r2SCAN meta-GGA predicts that hexagonal YAl₂ (P6₃/mmc) has a reflectance at a wavelength of 450 nm of 57 %, a reflectance at a wavelength of 550 nm of 60 %, a reflectance at a wavelength of 633 nm of 59 % and a reflectance at a wavelength of 650 nm of 58 %. r²SCAN+rVV10 predicts that Ba3HoInS6 (R-3c) has a valence-band hole effective mass within the ab plane of 1.8 m_e and an effective mass of holes in the c direction of 1.5 m_e. r²SCAN+U gives orthorhombic Rb₂Fe₂O(AsO₄)₂ (Pnma) a hull distance of 0.0 meV/atom and a density of 4.12 g/cm^3. HSE06 hybrid DFT gives Mg on Al's site in amorphous Zr2Al2O7 (remark: this method failed its lab check; a learned potential made the glass) a standard deviation of the (0/-1) charge transition level above the VBM across sites of 0.11 eV. As measured, UNI (P4/nmm) has a volume of 24.43 Å³/atom (diffraction). vdW-DF2 gives tetragonal UNI (P4/nmm) a volume per atom of 26.8 Å³/atom. r²SCAN + spin-orbit coupling gives monoclinic PtCr₂O₈ (C2/m) (remark: The undoped crystal's own electrons and holes change the coefficient by 10 μV/K or more up to 10¹⁹ per cm³ at 900 K, and the second set's often at heavier doping and lower temperature too. Those values, of which some even have their sign reversed, hang on the gap, and on giving electrons and holes the same relaxation time. r2SCAN usually makes a gap too narrow. HSE06 gives these bands a gap of 2.12 eV) an undoped conductivity σ divided by scattering time τ at 600 K of 0.00097 ×10¹⁸ per Ω m s and an undoped conductivity σ divided by scattering time τ at 900 K of 0.038 ×10¹⁸ per Ω m s. r2SCAN meta-GGA gives tetragonal Ta₃Rh (P4/mmm) a DOS at the Fermi level (SOC included) of 0.75 per eV per atom and an E_coh with spin-orbit coupling of 7.24 eV per atom. HSE06 + spin-orbit coupling gives electrons in the conduction band of tetragonal Ba₂ZrTiN₄ (P4mm) a 300 K Seebeck coefficient when doped to 1e+18 carriers per cubic centimeter of -464 μV K⁻¹, a 300 K Seebeck coefficient when doped to 1e+19 carriers per cubic centimeter of -266 μV K⁻¹ and a 300 K Seebeck coefficient when doped to 1e+20 carriers per cubic centimeter of -80 μV K⁻¹. r2SCAN meta-GGA gives Mg3Ga (Pm-3m) a wavelength of the dip in R(λ) of 500 nm and a reflectance at the dip of 77 %. r²SCAN + spin-orbit coupling gives electrons in the conduction band of cubic Na₃SbS₄ (I4̄3m) a 600 K Seebeck coefficient when doped to 1e+18 carriers per cubic centimeter of -643 μV K⁻¹, a 600 K Seebeck coefficient when doped to 1e+19 carriers per cubic centimeter of -446 μV K⁻¹, a 600 K Seebeck coefficient when doped to 1e+20 carriers per cubic centimeter of -260 μV K⁻¹ and a 600 K Seebeck coefficient when doped to 1e+21 carriers per cubic centimeter of -118 μV K⁻¹. r²SCAN+rVV10 with HSE06 band edges predicts that F_Se in monoclinic ordered WSe₀.₅S₁.₅ (Pm) has a ZPL energy for hole capture by the 0 charge state of 0.78 eV, a relaxation energy for hole capture in charge state 0 of 0.45 eV, a mean phonon energy Eph for capture of a hole by the 0 charge state of 23 meV, a lower limit on the Huang–Rhys factor for hole capture by a center of charge 0 of 19.4 and a crossing-point barrier for nonradiative multiphonon hole capture by the center in charge state 0 of 0.06 eV. r²SCAN+rVV10 gives triclinic C₁₄H₁₇BrCl₂N₂S (P1̄) a hull distance of 181 meV/atom, a cohesive energy of the solid of 4.58 eV per atom and a density of 1.64 g/cm^3.